DFT results

r²SCAN+rVV10 predicts that Tl₂PtSnSe₄ in I4/mcm has a total magnetic moment per atom of 0.0 Bohr magnetons per atom.
In experiments on RbSb (P212121), the formation enthalpy is -100 kJ/mol (298.15 K, National Bureau of Standards selected value). r²SCAN+rVV10 predicts that RbSb in P3₁21 has a formation energy from the elements of -0.5 eV/atom.
r²SCAN predicts that barium zinc orthosilicate in I-4 has a formation energy from the elements of -2.8 eV/atom.
GGA-PBEsol predicts that LaIn in Pm-3m (on the lattice of YIn) has a single-crystal elastic constant C44 of 58.30 GPa and a Poisson's ratio from the Hill-averaged bulk and shear moduli of 0.379.